Computed values

* Sc₄Au₅Al (No. 123): r²SCAN volume 18.7 Å³ per atom
* Zr/GaN(0001̄) interface: r²SCAN interface energy -3.89 J/m²
* NaCaSiTe3 (C2/m), (11-1) surface: r²SCAN surface energy 0.36 J/m²
* La6Pt13Zn4 (Im-3m): r²SCAN volume 20.0 Å³ per atom
* C3A (No. 139): r²SCAN volume 11.5 Å³ per atom; vs lab value: Ca3Al2O6 (Pm-3m): volume = 13.43 Å³/atom (diffraction)
* La5PtGe2 (Pbam): r²SCAN electrons per atom (filled shells, La 5d) 2.1, band centre from the Fermi level (filled shells, La 5d) -1.72 eV, electrons per atom (filled shells, La 4f) 0.2, band centre from the Fermi level (filled shells, La 4f) -1.54 eV, electrons per atom (filled shells, Pt 5d) 8.7, band centre from the Fermi level (filled shells, Pt 5d) -3.84 eV
* TaCoCuAl (No. 216): r²SCAN mean Bader basin volume (Ta) 14.3 Å³, mean Bader basin volume (Co) 17.0 Å³, mean Bader basin volume (Cu) 14.5 Å³, mean Bader basin volume (Al) 7.3 Å³
* ZnMo₂O₇ (No. 4): r²SCAN elastic constant (C11) 30.0 GPa, elastic constant (C12) -5.3 GPa, elastic constant (C13) 0.4 GPa, elastic constant (C22) 10.9 GPa, elastic constant (C23) 3.5 GPa, elastic constant (C33) 39.1 GPa